Formula & Symmetry & Theory & Result & experiment \\
\hline
PdCu & #166 & r²SCAN & mean coefficient of linear thermal expansion at T = 300 K 13.03 ×10⁻⁶ K⁻¹; linear thermal expansivity normal to the c-axis at 300 K 13.16 ×10⁻⁶ K⁻¹; linear thermal expansion coefficient parallel to the c axis at 300 K 12.76 ×10⁻⁶ K⁻¹; macroscopic Grüneisen parameter at 300 K 2.270; constant-pressure heat capacity (Cp) at 300 K 49.38 J/(mol K); third-law entropy at 298.15 K 70.16 J/(mol K) & - \\
chalcopyrite CuInSe2 & I-42d & GGA-PBEsol & mean coefficient of linear thermal expansion at T = 300 K 6.625 ×10⁻⁶ K⁻¹; macroscopic Grüneisen parameter at 300 K 0.760; constant-pressure heat capacity (Cp) at 300 K 95.96 J/(mol K); third-law entropy at 298.15 K 158.72 J/(mol K) & linear thermal expansion coefficient = 6.6 10⁻⁶/K (chalcopyrite, 300 K), standard entropy = 158.2 J/(mol K) (298.15 K, adiabatic calorimetry) \\
NiIn2 & Fm-3m & r²SCAN & mean coefficient of linear thermal expansion at T = 300 K 14.16 ×10⁻⁶ K⁻¹; macroscopic Grüneisen parameter at 300 K 1.894; constant-pressure heat capacity (Cp) at 300 K 74.88 J/(mol K); third-law entropy at 298.15 K 117.66 J/(mol K) & - \\
YIn & #166 & PET-OMAD-S (machine-learned potential) & mean coefficient of linear thermal expansion at T = 300 K 15.99 ×10⁻⁶ K⁻¹; macroscopic Grüneisen parameter at 300 K 1.783; constant-pressure heat capacity (Cp) at 300 K 49.90 J/(mol K); third-law entropy at 298.15 K 88.16 J/(mol K) & - \\
GaVO4 & Cmcm & r²SCAN & mean coefficient of linear thermal expansion at T = 300 K 6.096 ×10⁻⁶ K⁻¹; macroscopic Grüneisen parameter at 300 K 0.753; constant-pressure heat capacity (Cp) at 300 K 107.34 J/(mol K); third-law entropy at 298.15 K 98.40 J/(mol K) & - \\
CuIn3As2Se2 & #115 & r²SCAN & mean coefficient of linear thermal expansion at T = 300 K 7.481 ×10⁻⁶ K⁻¹; macroscopic Grüneisen parameter at 300 K 0.876; constant-pressure heat capacity (Cp) at 300 K 191.92 J/(mol K); third-law entropy at 298.15 K 314.00 J/(mol K) & - \\
MnFe & P4/mmm & PET-OMAD-S (machine-learned potential) & mean coefficient of linear thermal expansion at T = 300 K 9.984 ×10⁻⁶ K⁻¹; macroscopic Grüneisen parameter at 300 K 2.224; constant-pressure heat capacity (Cp) at 300 K 46.60 J/(mol K); third-law entropy at 298.15 K 52.44 J/(mol K) & - \\
rock salt magnesium oxide (MgO) & - & r²SCAN & mean coefficient of linear thermal expansion at T = 300 K 9.857 ×10⁻⁶ K⁻¹; macroscopic Grüneisen parameter at 300 K 1.551; constant-pressure heat capacity (Cp) at 300 K 36.84 J/(mol K); third-law entropy at 298.15 K 26.00 J/(mol K) & linear thermal expansion coefficient = 13.5 10⁻⁶/K (average), Grüneisen parameter = 1.62 (periclase, polycrystal, 307.6 K), heat capacity = 37.2 J/(mol K) (periclase, 298 K), standard entropy = 6.4 cal/(mol K) (298 K, low-temperature heat capacity) \\